Calculated properties

[DFT-PBEsol] BeHg₃S₄ (P-43m, cubic): strong optical absorption onset E_onset at 10 μm⁻¹ = 2.056 eV, reflectance at 589 nm = 31.14 %, refractive index at 589 nm = 3.441, extinction coefficient k at 589 nm = 0.517, refractive index at 193 nm = 2.157, extinction coefficient k at 193 nm = 1.524
[DFT-r2SCAN] CaRhPd (Imma, orthorhombic): 4d orbital population per Rh atom (occupied states) = 8.5, centroid of the occupied Rh 4d PDOS (EF = 0) = -2.08 eV, 4d orbital population per Pd atom (occupied states) = 9.4, centroid of the occupied Pd 4d PDOS (EF = 0) = -3.08 eV
[HSE06+SOC] C5H12CuIN2S (P-1), holes: Seebeck coefficient (1e+18 cm⁻³ doping, 600 K) = 752 μV K⁻¹, Seebeck coefficient (1e+19 cm⁻³ doping, 600 K) = 553 μV K⁻¹, Seebeck coefficient (1e+20 cm⁻³ doping, 600 K) = 356 μV K⁻¹, Seebeck coefficient (1e+21 cm⁻³ doping, 600 K) = 162 μV K⁻¹
[MACE-MPA-0 (machine-learned potential)] PdPtNi₂GeSi (P4mm, tetragonal), under uniaxial strain of -1.6% in the [110] direction (remark: without LO-TO splitting): maximum zone-center phonon frequency (no LO-TO splitting) = 393 1/cm
[DFT-r2SCAN] Sr₂Ag₃Au (Cm, monoclinic): distance between nearest silver atoms = 2.78 Å, nearest-neighbour bond length d(Ag–Au) = 2.81 Å, nearest-neighbour bond length d(Sr–Au) = 3.29 Å, nearest-neighbour bond length d(Sr–Ag) = 3.30 Å
[DFT-r2SCAN] Na₄Sc₃CrSe₈ (R-3m, rhombohedral): maximum spin moment within an atomic sphere = 2.99 Bohr magnetons
[DFT-r2SCAN] Ti₃Zn₂NiInAl₂ (Amm2, orthorhombic): volume = 15.4 Å3/atom
[DFT-r2SCAN] VMn₂CoIr₂Ga₂ (P-4m2, tetragonal), Ir-193 Moessbauer spectrometry: site-averaged isomer shift δIS (rel. to Ir metal) = 0.27 mm/s
[HSE06+SOC] Sn₃F₈ (P2₁/c, monoclinic), free carriers (electrons): Seebeck coefficient (1e+18 cm⁻³ doping, 600 K) = -652 μV K⁻¹, Seebeck coefficient (1e+19 cm⁻³ doping, 600 K) = -455 μV K⁻¹, Seebeck coefficient (1e+20 cm⁻³ doping, 600 K) = -266 μV K⁻¹, Seebeck coefficient (1e+21 cm⁻³ doping, 600 K) = -102 μV K⁻¹
[GW (G₀W₀@HSE06)] PbZrO₃ (Amm2, orthorhombic), +4.5% shear deformation between [100] and [010]: computed band gap Eg = 3.96 eV
[r²SCAN+rVV10] C₁₄H₁₈Cl₂N₂PdS₂ (P2₁/c, monoclinic): avg. Bader charge (N) = -1.14 e, avg. Bader charge (H) = 0.15 e, avg. Bader charge (Pd) = 0.67 e, avg. Bader charge (C) = 0.00 e, avg. Bader charge (S) = 0.09 e, avg. Bader charge (Cl) = -0.59 e
[DFT-r2SCAN] CaSnO3 (R-3), Cu substituting for Sn, 1 in 6: computed largest spacing between adjacent energy levels near the Fermi level = 2.400 eV, computed E_gap (HOMO-LUMO) = 0.000 eV [experiment: undoped CaSnO3 (R-3): band gap 4.4 eV (powder, optical absorption)]
[DFT-r2SCAN] thiospinel FeSc₂S₄: ⟨μ_spin(Fe)⟩ including induced moments = 3.97 Bohr magnetons
[r²SCAN shifted to the HSE06 gap] PbPtTeO6 (P-31c): direct optical absorption onset E_onset at 1 μm⁻¹ = 3.32 eV, computed absorption edge offset above Eg = 0.14 eV, direct optical absorption onset E_onset at 10 μm⁻¹ = 3.98 eV, α_dir(589 nm) = 0.00 per μm, η_max of an ideal 0.5 μm thick solar cell (direct transitions only) = 2.1 %
[r²SCAN+SOC] Ag₂SnSiTe₄ (Fmm2, orthorhombic) (remark: The undoped crystal's own electrons and holes change the coefficient by 10 μV/K or more up to 10¹⁸ per cm³ at 600 K and up to 10¹⁹ at 900 K, and the second set's often at heavier doping and lower temperature too. Those values, of which some even have their sign reversed, hang on the gap, and on giving electrons and holes the same relaxation time. r2SCAN usually makes a gap too narrow. HSE06 gives these bands a gap of 0.70 eV): intrinsic Seebeck coefficient at 300 K = -167 μV K⁻¹, intrinsic Seebeck coefficient at 600 K = -68 μV K⁻¹, intrinsic Seebeck coefficient at 900 K = -64 μV K⁻¹
[DFT-r2SCAN] Cs₂AgInCl₆ (I4/mmm, tetragonal), S atom occupying a Cl lattice site, substitution level 1/18: unit-cell edge length a = 7.459 Å, cell parameter along the c axis = 10.43 Å, average distance from the dopant site to its 2 nearest neighbors = 2.503 Å, ΔV_atom/V_atom = -0.225 %